| Formula | Symmetry | Case | Method | Remark | Result | measured |
|---|---|---|---|---|---|---|
| Mg3Se2S | Cc | - | AMSET without the carriers' screening of phonons (r2SCAN's bands fitted to HSE06's, with spin-orbit coupling) | - | AMSET-calculated electron mobility μe at 900 K 31 cm2/V·s; AMSET power factor at 900 K and optimal electron doping 4.3 μW/(cm K²); Seebeck coefficient calculated with AMSET at 900 K and an electron concentration of 10¹⁹ cm⁻³ -257 μV K⁻¹; zT_max (n-type, 900 K, assumed κ_lat) 0.27; electron mobility μe at 900 K along the second-highest-mobility axis (AMSET) 30 cm2/V·s; electron POP scattering rate at 900 K (undoped crystal) 220.3 per ps | - |
| Ti3Mn4Ge4 | Immm | - | r²SCAN | - | atomic volume 15.2 Å³/atom | - |
| Ta5Si | Cmmm | - | r²SCAN | - | ρ(300 K) 35.0 μΩ-cm | - |
| NbW4 | I4/mmm | - | GGA-PBEsol | without LO-TO splitting | highest optical phonon frequency at Γ 253 cm^-1 | - |
| TlCuSb2S4 | Cmcm | - | r²SCAN | - | Vzz(Tl) 6.34 ×10²¹ V/m²; (Vxx − Vyy)/Vzz at the Tl site 0.44; Vzz(Cu) -4.98 ×10²¹ V/m²; (Vxx − Vyy)/Vzz at the Cu site 0.61; absolute value of the nuclear quadrupole coupling constant of copper 26.5 MHz; position of the highest-frequency peak in the copper NQR spectrum 14.1 MHz | - |
| TiRuCl6 | P31m | - | r2SCAN+U+rVV10 | - | Vzz(Ti) -4.80 ×10²¹ V/m²; (Vxx − Vyy)/Vzz at the Ti site 0.00; absolute value of the nuclear quadrupole coupling constant of titanium 28.7 MHz; position of the highest-frequency peak in the titanium NQR spectrum 6.15 MHz; Vzz(Ru) 7.96 ×10²¹ V/m²; (Vxx − Vyy)/Vzz at the Ru site 0.00 | - |
| In4GaSn | C2/m | - | r²SCAN | - | ε″ (interband, 0.5 eV) 192; ε″ (interband, 0.75 eV) 102; ε″ (interband, 1 eV) 75; ε″ (interband, 1.25 eV) 58; ε″ (interband, 1.5 eV) 50; ε″ (interband, 2 eV) 27 | - |
| Mn2P | P4/nmm | - | r²SCAN | not the ground state | lowest q = 0 optical phonon frequency ν_opt (minus sign if imaginary) 97.25 cm^-1 | - |
| Li4Sr3Sn2N6 | C2/m | - | r²SCAN | - | Li–N nearest-neighbor distance 1.95 Å; Sn–N nearest-neighbor distance 2.03 Å; Sr–N nearest-neighbor distance 2.63 Å | - |
| AgUCl6 | C2/m | - | r2SCAN+rVV10 | - | size of the spin moment per uranium atom with spin-orbit interaction included 1.01 μB | - |
| LiPbGaF6 | P-31c | - | r²SCAN | - | incompressibility 64 GPa | - |
| LiAl2O4 | Fd-3m | - | r²SCAN | - | magnetization M 0.14 μ_B/atom | - |
| BiSe2 | C2/m | hole transport | HSE06 + SOC | - | peak τ-scaled power factor σS²/τ at 300 K 26 ×10¹⁰ W/(m K² s); peak τ-scaled power factor σS²/τ at 600 K 52 ×10¹⁰ W/(m K² s); peak τ-scaled power factor σS²/τ at 900 K 73 ×10¹⁰ W/(m K² s) | - |
| Ag | - | - | GGA-PBE | - | incompressibility 91 GPa | bulk modulus 104 GPa (single crystal, 300 K, ultrasonic pulse-echo) |
| BaAl4O7 | Pnma | CB electrons | HSE06 + SOC | - | peak τ-scaled power factor σS²/τ at 300 K 2.6 ×10¹⁰ W/(m K² s); peak τ-scaled power factor σS²/τ at 900 K 14 ×10¹⁰ W/(m K² s) | - |
| L12 Ni3Ge | - | -4.5% biaxial strain in the (111) plane, other dimensions held | HSE | - | lowest q = 0 optical phonon frequency ν_opt (minus sign if imaginary) 179.2 cm^-1 | - |